First-principles data

| formula | space group | theory | volume per atom [Å3/atom] | experiment |
|---|---|---|---|---|
| tetragonal Mg<sub>3</sub>CuAg<sub>4</sub> | I4/mmm | r2SCAN | 16.9 | - |
| orthorhombic Zr<sub>3</sub>Bi<sub>2</sub> | Pnma | r²SCAN+rVV10 | 24.8 | - |
| beta-As2Te3 | R-3m | r²SCAN+D4 | 28.5 | As2Te3 (C2/m): volume 28.47 Å³/atom (diffraction) |
| C15H23NO | C2 | r²SCAN+rVV10 | 8.3 | - |